Values from experiment

compound, source, cell volume
"YMnO3 (hexagonal, P63cm, Z = 6)", experimental, "371.7 Å³, or 12.39 Å³ per atom"
"V2ZnO4 (Fd-3m, 56 atoms per cell, polycrystal, 300 K, X-ray diffraction)", experimental, "595.5 Å³, or 10.63 Å³ per atom"
"ThTeWO7 (P21/c, 40 atoms per cell, 293 K, diffraction)", experimental, "538.9 Å³, or 13.47 Å³ per atom"
"Li3AlN2 (cubic, Ia-3, Z = 16)", experimental, "837.8 Å³, or 8.73 Å³ per atom"
"Ba3LuRu2O9 (P63/mmc, 30 atoms per cell, powder, 1.5 K, neutron Rietveld)", experimental, "425.8 Å³, or 14.19 Å³ per atom"
"YMnO3 (hexagonal, P63cm, 30 atoms per cell, 298 K)", experimental, "371 Å³, or 12.37 Å³ per atom"
"C3H4ON4 (P21/c, Z = 4, 298 K, diffraction)", experimental, "455.2 Å³, or 9.48 Å³ per atom"
"Mo3S3Br (R-3, hexagonal axes, 42 atoms per cell, diffraction)", experimental, "817.2 Å³, or 19.46 Å³ per atom"
"Pb5(VO4)3Cl (vanadinite, P63/m, 42 atoms per cell)", experimental, "677.9 Å³, or 16.14 Å³ per atom"
"RbLuO2 (R-3m, hexagonal axes, Z = 3, diffraction)", experimental, "191.7 Å³, or 15.98 Å³ per atom"
"Nb3Co3C (eta (filled Ti2Ni type), Fd-3m, 112 atoms per cell)", experimental, "1574 Å³, or 14.06 Å³ per atom"
"PbO2 (β, rutile structure, P42/mnm, Z = 2, powder diffraction)", experimental, "83.31 Å³, or 13.88 Å³ per atom"